{"compound": "CsAuUTe3", "space_group": "No. 63", "method": "r²SCAN+rVV10", "largest spin moment within a sphere [μB]": 2.19}
{"compound": "HfB2", "space_group": "P-3m1", "system": "S substituting for B, 1 in 36", "method": "PBEsol", "density of states within about 0.4 eV of the Fermi level [states/eV per atom]": 0.171}
{"compound": "Ti2TaC2", "space_group": "No. 15", "method": "r2SCAN", "volume [Å³/atom]": 12.5}
{"compound": "Rb2PuTa2O7", "space_group": "No. 139", "method": "r²SCAN+U", "interband ε2 (0.5 eV)": 3.1, "interband ε2 (0.75 eV)": 3.1, "interband ε2 (1 eV)": 1.4, "interband ε2 (1.25 eV)": 0.93, "interband ε2 (1.5 eV)": 0.48, "interband ε2 (2 eV)": 0.37}
{"compound": "Ca2MgO3 (10-11)", "space_group": "No. 164", "system": "terminated by half a plane of O, with Ca, O and Mg beneath, from the bulk band edges", "method": "HSE06", "surface electron affinity [eV]": -0.19}
{"compound": "Ti6C3O2", "space_group": "No. 12", "method": "r2SCAN", "elastic constant (C44) [GPa]": 130, "elastic constant (C55) [GPa]": 146, "elastic constant (C66) [GPa]": 138, "elastic constant (C15) [GPa]": -2.8, "elastic constant (C25) [GPa]": 2.0, "elastic constant (C35) [GPa]": -0.9}
{"compound": "rhombohedral RbNdS2(10-14) on tetragonal copper indium diselenide (110)", "method": "r²SCAN+rVV10 with HSE06 band edges", "remark": "4f levels left out", "valence offset (film less substrate) [eV]": -0.774, "conduction offset (film less substrate) [eV]": 1.56}
{"compound": "P-4m2 AlInP2(112) [zincblende (110)] on C2/c MgGeO3(010)", "method": "r²SCAN+rVV10 with HSE06 band edges", "valence offset (film less substrate) [eV]": 2.18, "conduction offset (film less substrate) [eV]": -0.22}
{"compound": "FeCrV2O8", "space_group": "C2/m", "method": "r²SCAN+U", "elastic constant (C44) [GPa]": 45.5, "elastic constant (C55) [GPa]": 42.2, "elastic constant (C66) [GPa]": 89.3, "elastic constant (C15) [GPa]": -9.7, "elastic constant (C25) [GPa]": -5.6, "elastic constant (C35) [GPa]": -14.2}
{"compound": "barium zinc fluoride", "space_group": "No. 36", "method": "r2SCAN", "lattice constant a [Å]": 4.212, "lattice constant b [Å]": 14.500, "lattice constant c [Å]": 5.822, "lab value": "a = 4.19, b = 14.518, c = 5.836 Å (50 K, diffraction, on the paper's own axes)"}
{"compound": "Ag2GeTeS2", "space_group": "Imm2", "system": "(100) surface, ending in Ag2GeTeS2 over Ag2GeTeS2", "method": "r²SCAN+rVV10", "surface energy [J/m2]": 0.41}
{"compound": "HfZr2Pd5", "space_group": "No. 55", "method": "r2SCAN", "reflectance (450 nm) [%]": 43, "reflectance (550 nm) [%]": 46, "reflectance (633 nm) [%]": 50, "reflectance (650 nm) [%]": 52}